[lab-measured] C2SNOF (Pnma, 24 atoms per cell, 293 K, diffraction): cell volume = 392.2 Å³
[lab-measured] SiH11C4Cl (Pna21, 68 atoms per cell, 160 K, diffraction): cell volume = 744.4 Å³
[lab-measured] HfC (NaCl type, Fm-3m, 8 atoms per cell): cell volume = 100.1 Å³
[lab-measured] Mn4Nb2O9 (P-3c1, 30 atoms per cell, diffraction): cell volume = 353 Å³